Calculated properties

| Crystal | Symmetry | lab value | Method | Result |
|---|---|---|---|---|
| TiNiIr2 | P4/mmm, #123 | - | r²SCAN, quasi-harmonic to first order, at constant pressure, with the electrons' part, if any | constant-pressure heat capacity Cp at room temperature computed with the r2SCAN functional 96.0 J/(mol K) |
| molybdenum monoarsenide (MoAs) | P-6m2, #187 | - | PBEsol+DMFT | coefficient of the T-linear term in the electronic heat capacity 2.396 mJ/(mol K²) |
| NbV3Pd8 | C2/m, #12 | - | PBEsol+DMFT | coefficient of the T-linear term in the electronic heat capacity 29.65 mJ/(mol K²) |
| Na2LiTaNb2O6 | R3m | - | r²SCAN, harmonic, at constant volume | lattice specific heat at 298 K in the harmonic approximation (r2SCAN) 228 J/(mol K) |
| Tm2RuB6 | Pbam | - | r²SCAN | energy above hull (E_hull) 0.0 meV per atom; N(EF) 0.09 per eV per atom; γ_bare 1.80 mJ/(mol K²); crystal density 9.00 g/cm³ |
| Ca3Se2S | P-3m1, #164 | - | r²SCAN+rVV10 | 50 K vibrational entropy 13.8 J/(mol K); 100 K vibrational entropy 58.2 J/(mol K); 200 K vibrational entropy 137.4 J/(mol K); 298 K vibrational entropy 192.0 J/(mol K); 600 K vibrational entropy 293.4 J/(mol K); 1000 K vibrational entropy 369.0 J/(mol K) |
| LuCuSn | P63/mmc, #194 | - | r²SCAN | energy above hull (E_hull) 90 meV per atom; cohesion energy 4.36 eV/atom; N(EF) 0.31 per eV per atom; γ_bare 2.16 mJ/(mol K²); crystal density 9.64 g/cm³; formation energy with SOC -0.527 eV/atom |
| ScAu | Cmcm | ScAu (Pm-3m): formation enthalpy -152 kJ/mol | r²SCAN | energy above hull (E_hull) 0.0 meV per atom; cohesion energy 4.59 eV/atom; N(EF) 0.82 per eV per atom; γ_bare 3.86 mJ/(mol K²); crystal density 10.06 g/cm³; formation energy with SOC -0.908 eV/atom |
| CuAu-ordered copper indium sulfide (CuInS2) | - | - | r²SCAN | average linear CTE at room temperature 8.197 ×10⁻⁶ K⁻¹; Grüneisen parameter at room temperature 1.022; isobaric heat capacity Cp at room temperature 92.28 J/(mol K); 298.15 K entropy 133.16 J/(mol K) |
| TiPdZn2 | F-43m, #216 | - | r²SCAN | energy above hull (E_hull) 36 meV per atom; cohesion energy 3.35 eV/atom; N(EF) 0.47 per eV per atom; γ_bare 4.40 mJ/(mol K²); crystal density 8.17 g/cm³ |
| Y5Al2O2 | Imma, #74 | - | r²SCAN, harmonic | edge wavenumber ratio ν_high/ν_low for the first gap in the r2SCAN lattice vibration spectrum (1 in the absence of a gap) 1.27; zero-point energy (r2SCAN) 37.6 meV per atom; r²SCAN-calculated S_vib at 298 K 279.9 J/(mol K) |
| W2IrRh | Cmmm, #65 | - | r²SCAN | lowest ω_opt(Γ) (< 0 if imaginary) 78.92 cm-1; average linear CTE at room temperature 6.185 ×10⁻⁶ K⁻¹; Grüneisen parameter at room temperature 2.331; isobaric heat capacity Cp at room temperature 97.76 J/(mol K); 298.15 K entropy 138.44 J/(mol K) |
| CsDyZnSe3 | Cmcm, #63 | - | r²SCAN+rVV10 | CV,m at 50 K 68.4 J/(mol K); CV,m at 100 K 114.6 J/(mol K); CV,m at 200 K 139.2 J/(mol K); CV,m at 298 K 144.6 J/(mol K); CV,m at 600 K 148.2 J/(mol K); CV,m at 1000 K 149.4 J/(mol K) |
| Co2NiPt7Cu6 | P1, #1 | - | PBEsol+DMFT | coefficient of the T-linear term in the electronic heat capacity 130.58 mJ/(mol K²) |
| Ba2Pd2GaAl | Ibam, #72 | - | r²SCAN+rVV10 | energy above hull (E_hull) 91 meV per atom; cohesion energy 3.93 eV/atom; N(EF) 0.64 per eV per atom; γ_bare 9.12 mJ/(mol K²); crystal density 6.03 g/cm³ |
| PdNi2AuIn2 | Cmmm, #65 | - | PBEsol+DMFT | coefficient of the T-linear term in the electronic heat capacity 10.638 mJ/(mol K²) |